Simulation summary

- Hg<sub>2</sub>La [P6/mmm]: DFT (PBEsol) softest optical mode frequency at q = 0 (negative if unstable) 47.33 cm-1, isotropically averaged linear thermal expansion coefficient (TEC) at 300 K 21.62 ppm/K, CTE perpendicular to c at 300 K 8.932 ppm/K, c-axis coefficient of thermal expansion (CTE) at 300 K 47.00 ppm/K, average Grüneisen parameter at 300 K 2.217, heat capacity C<sub>p</sub> at 300 K 78.60 J/(mol K)
- Zr3Nb2Ge3B [P63/mcm]: a learned potential, quasi-harmonic to first order, at constant pressure, on a structure that the potential relaxed and DFT didn't constant-pressure heat capacity at 300 K from a machine-learning potential 202.5 J/(mol K)
- HfIrGe [Pnma], element: Ge: a learned potential, harmonic, on a structure that the potential relaxed and DFT didn't upper edge divided by lower edge of the lowest-frequency gap in the phonon spectrum computed with a machine-learning force field (1 without a gap) 1.28, zero-point vibrational energy (ZPVE) from a machine-learning interatomic potential 28.3 meV atom⁻¹, harmonic lattice entropy at 298 K from ML force field phonons 108.0 J/(mol K), Ge-projected average phonon frequency ⟨ω⟩ (ML potential) 219 cm-1, one-dimensional root-mean-square displacement of germanium at 298 K (MLIP) 0.065 Å
- tetragonal CrB [I41/amd]: DFT (PBEsol) softest optical mode frequency at q = 0 (negative if unstable) 198.1 cm-1, isotropically averaged linear thermal expansion coefficient (TEC) at 300 K 5.463 ppm/K, average Grüneisen parameter at 300 K 1.520, heat capacity C<sub>p</sub> at 300 K 34.26 J/(mol K), absolute entropy at 298.15 K 26.30 J/(mol K) [observed: CrB (Cmcm): linear thermal expansion coefficient = 12.15 10⁻⁶/K (298 K), heat capacity = 35.84 J/(mol K) (298.16 K), standard entropy = 24.1 J/(mol K) (298 K)]
- NaOH [Pbcm]: r2SCAN, harmonic r2SCAN ratio of the top to the bottom of the first phonon gap (1 if gapless) 1.59, r2SCAN ZPE 133.0 meV atom⁻¹, r2SCAN vibrational entropy at 298 K 57.6 J/(mol K) [observed: NaOH (Cmcm): standard entropy = 64.46 J/(mol K) (298.15 K)]
- rock-salt FNa [Fm-3m], at a pressure of 6 GPa: DFT (LDA) isotropically averaged linear thermal expansion coefficient (TEC) at 300 K 17.46 ppm/K, average Grüneisen parameter at 300 K 1.395, heat capacity C<sub>p</sub> at 300 K 43.86 J/(mol K), absolute entropy at 298.15 K 42.52 J/(mol K) [observed: FNa (Fm-3m) at ambient pressure: Grüneisen parameter = 1.51 (298 K), heat capacity = 46.85 J/(mol K) (298 K); FNa (NaCl type, Fm-3m) at ambient pressure: linear thermal expansion coefficient = 36 10⁻⁶/K; FNa (villiaumite, Fm-3m) at ambient pressure: standard entropy = 51.3 J/(mol K)]
- CdS<sub>3</sub>Zn<sub>2</sub> [I-4m2]: PET-OMAD-S (machine-learned potential) softest optical mode frequency at q = 0 (negative if unstable) 61.41 cm-1, isotropically averaged linear thermal expansion coefficient (TEC) at 300 K 5.800 ppm/K, average Grüneisen parameter at 300 K 0.672, heat capacity C<sub>p</sub> at 300 K 137.04 J/(mol K), absolute entropy at 298.15 K 190.50 J/(mol K)
- Y2SeS [P4/mmm]: PET-OMAD-S (machine-learned potential) isotropically averaged linear thermal expansion coefficient (TEC) at 300 K 10.18 ppm/K, average Grüneisen parameter at 300 K 1.621, heat capacity C<sub>p</sub> at 300 K 95.00 J/(mol K), absolute entropy at 298.15 K 131.84 J/(mol K)
- Ge<sub>3</sub>O<sub>8</sub>Pb [Immm]: DFT (PBEsol) isotropically averaged linear thermal expansion coefficient (TEC) at 300 K 8.690 ppm/K, average Grüneisen parameter at 300 K 1.641, heat capacity C<sub>p</sub> at 300 K 224.8 J/(mol K), absolute entropy at 298.15 K 214.2 J/(mol K)
- Na<sub>5</sub>C<sub>2</sub>H<sub>3</sub>Cl<sub>5</sub> [P2/m]: a learned potential, harmonic, on a structure that the potential relaxed and DFT didn't upper edge divided by lower edge of the lowest-frequency gap in the phonon spectrum computed with a machine-learning force field (1 without a gap) 1.01, zero-point vibrational energy (ZPVE) from a machine-learning interatomic potential 102.9 meV atom⁻¹, harmonic lattice entropy at 298 K from ML force field phonons 368 J/(mol K)
- Cd<sub>4</sub>CoI<sub>10</sub> [I-4]: PET-OMat, quasi-harmonic to first order, at constant pressure, on a structure that the potential relaxed and DFT didn't constant-pressure heat capacity at 300 K from a machine-learning potential 370 J/(mol K)
- CGe<sub>3</sub>Si<sub>4</sub> [P-43m]: PET-OMAD-S (machine-learned potential) isotropically averaged linear thermal expansion coefficient (TEC) at 300 K 4.513 ppm/K, average Grüneisen parameter at 300 K 0.701, heat capacity C<sub>p</sub> at 300 K 164.72 J/(mol K), absolute entropy at 298.15 K 185.44 J/(mol K)